Computed values

Task: estimate the r²SCAN+U result for trigonal SrFeRuO6 (space group #149).
Answer: mean on site force constant (Sr) 91 N/m, mean on site force constant (Fe) 446 N/m, mean on site force constant (Ru) 541 N/m and mean on site force constant (O) 207 N/m

Q: What does HISS give for hexagonal AlB2 (space group #191)?
A: The lowest optical phonon at the zone centre (negative if imaginary) is 315.8 cm⁻¹.

Q: What does evGW0@r²SCAN give for monoclinic C2H12B2N2 (space group #14)?
A: The computed band gap is 9.40 eV.

Q: What does r2SCAN meta-GGA give for tetragonal Y2Zn2Sn (space group #127)?
A: The states at the Fermi level per eV per atom of its element (Y 4d) is 0.51, the states at the Fermi level per eV per atom of its element (Zn 3d) is 0.009, the states at the Fermi level per eV per atom of its element (Sn 5s) is 0.018 and the states at the Fermi level per eV per atom of its element (Sn 5p) is 0.15.

Task: estimate the an estimate of Ce³⁺'s light (r²SCAN+U ΔSCF and a learned potential's force constants) result for triclinic KBa3Ga5Se10Cl2 (space group #1).
Answer: estimated Stokes shift of Ce³⁺ 0.21 eV and estimated width of each of Ce³⁺'s two emission bands at 300 K 174 meV

Task: estimate the HSE06 hybrid DFT result for orthorhombic K2AgAs (space group #63).
Answer: computed band gap 1.73 eV

Task: estimate the r²SCAN with hybrid band edges result for a-SiO1.71N0.19/4H-SiC (remark: a learned potential made the glass).
Answer: hole barrier 2.27 eV

Task: estimate the r2SCAN meta-GGA result for rhombohedral CdAl4Sb4Se (space group #160).
Answer: formation energy -0.37 eV/atom

Task: estimate the B3PW91 result for rhombohedral MgNiC2O6 (space group #148).
Answer: largest spin moment on one atom 1.726 μB

Q: What does r2SCAN meta-GGA give for orthorhombic PbYCuO3 (space group #63)?
A: The quadrupole coupling size (Cu) is 57.5 MHz and the highest NQR line (Cu) is 28.8 MHz.

Q: What does HSE06 hybrid DFT give for tetragonal SrCu2O2 (space group #141) ([001] axis strained uniaxially by -2%)?
A: The computed band gap is 3.28 eV.
Experiment gives unstrained SrCu2O2 (I41/amd) a band gap of 3.3 eV (298 K).

Q: What does r2SCAN meta-GGA give for tetragonal Mg2Co2Si (space group #127)?
A: The mean Bader basin volume (Mg) is 5.9 Å³, the mean Bader basin volume (Co) is 20.3 Å³ and the mean Bader basin volume (Si) is 18.9 Å³.

Q: What does r2SCAN meta-GGA give for trigonal Hf2N2Te (space group #164)?
A: The shear modulus is 77.8 GPa, the Young's modulus is 199 GPa, the Poisson ratio is 0.28, the density is 10.4 g/cm³, the hydrostatic bulk modulus is 149 GPa and the universal anisotropy index is 0.10.

Q: What does r²SCAN+rVV10 give for cubic Ga7AlSb8 (space group #216)?
A: The gap slope with pressure is 118 meV/GPa, the computed gap slope with log volume is -6.66 eV and the hydrostatic bulk modulus is 56.2 GPa.

Task: estimate the r²SCAN+rVV10 result for triclinic C14H13CuN5O2 (space group #2).
Answer: energy above hull 284 meV/atom, cohesive energy 4.96 eV/atom and density 1.77 g/cm³

Task: estimate the r2SCAN meta-GGA result for hexagonal ErCuSn (space group #194).
Answer: reflectance (450 nm) 35 %, reflectance (550 nm) 48 %, reflectance (633 nm) 62 % and reflectance (650 nm) 63 %

Q: What does r2SCAN meta-GGA give for BaLu2O4 (space group Pnma)?
A: The strongest infrared line is 253 cm-1, the strongest infrared line's intensity is 1899 km/mol, the total infrared intensity is 5412 km/mol and the highest polar longitudinal frequency is 578 cm-1.

Task: estimate the r2SCAN meta-GGA result for tetragonal Hf2Nb5Tc (space group #123).
Answer: magnetic moment 0.00 μB/atom

Q: What does GGA-PBEsol give for cubic Mn4Co8SnPb3 (space group #221) ([001] axis strained uniaxially by -1.6%)?
A: The density of states within about 0.4 eV of the Fermi level is 0.510 states/eV per atom, the spin polarisation near the Fermi level is 32.53 %, the largest spin moment on one atom is 3.300 μB, the energy relative to the unstrained cell is 1.467 meV/atom and the uniaxial stress, positive in tension is -2.132 GPa.

Q: What does r²SCAN+rVV10 give for Ti3SbTe3 (space group P63/m)?
A: The shear modulus is 29.7 GPa, the Young's modulus is 73.4 GPa, the Poisson ratio is 0.24, the density is 5.78 g/cm³, the hydrostatic bulk modulus is 46.1 GPa and the universal anisotropy index is 0.63.

Q: What does r2SCAN meta-GGA give for monoclinic KTbP2O7·2H2O (space group #14)?
A: The electrons per atom (filled shells, P 3p) is 1.1, the band centre from the valence band top (filled shells, P 3p) is -4.87 eV, the electrons per atom (filled shells, O 2p) is 5.0 and the band centre from the valence band top (filled shells, O 2p) is -2.72 eV.

Task: estimate the r2SCAN meta-GGA result for AlB2-type BaGa2.
Answer: permittivity at 633 nm (ε1) 0.76 and permittivity at 633 nm (ε2) 5.4

Task: estimate the r2SCAN meta-GGA result for hexagonal Mg2PdGa3 (space group #194).
Answer: interband ε2 (3 eV) 13 and interband ε2 (5 eV) 6.2

Q: What does rev-vdW-DF2 give for trigonal Sb2AuTe4 (space group #156)?
A: The density of states within about 0.2 eV of the Fermi level is 0.514 states/eV per atom.

Q: What does r2SCAN meta-GGA give for a single antimony impurity atom in hexagonal Ti5Si3 (remark: it replaces Si; with a chemical potential of -2.13 eV for the replaced atom)?
A: The heat of solution from its element is -1.21 eV.

Q: What does PET-OMAD-S (machine-learned potential) give for tetragonal Ti2WAl (space group #123) (remark: without LO-TO splitting)?
A: The highest zone-center phonon is 312 cm-1.

Q: What does r2SCAN meta-GGA give for trigonal Ag2GeTeO6 (space group #163) (for T = 600 K)?
A: The lattice thermal conductivity (a) is 1.7 W/(m K), the lattice thermal conductivity (b) is 1.7 W/(m K) and the lattice thermal conductivity (c) is 0.68 W/(m K).

Task: estimate the r2SCAN meta-GGA result for trigonal RuIrPd (space group #156).
Answer: lattice constant a 2.715 Å and lattice constant c 13.33 Å

Q: What does r²SCAN with HSE06 band edges give for Mg at the Al position in grossular (Ca3Al2Si3O12) (at the chemical potential limit most favorable to the defect) (remark: further charges may be stable)?
A: The formation energy with Fermi level at valence band top (charge +1) is 1.87 eV, the formation energy with Fermi level at valence band top (charge 0) is 1.57 eV and the formation energy with Fermi level at valence band top (charge -1) is 3.02 eV.

Task: estimate the r2SCAN meta-GGA result for tetragonal CaLa2Au3 (space group #123).
Answer: absorption of a small sphere in water (400 to 700 nm) 37 μm²/μm³ and absorption of a small sphere in water (700 to 1350 nm) 6.1 μm²/μm³

Q: What does r2SCAN meta-GGA give for rhombohedral MnFeAl4N6 (space group #160)?
A: The largest atomic moment is 3.18 μB, the magnetisation is 0.00 T and the size of the spin polarisation at Fermi level is 0.00 %.

Task: estimate the r2SCAN meta-GGA result for trigonal CuAuNb2S4 (space group #164).
Answer: mean Bader charge (Cu) 0.41 e, mean Bader charge (Au) 0.17 e, mean Bader charge (Nb) 1.53 e and mean Bader charge (S) -0.91 e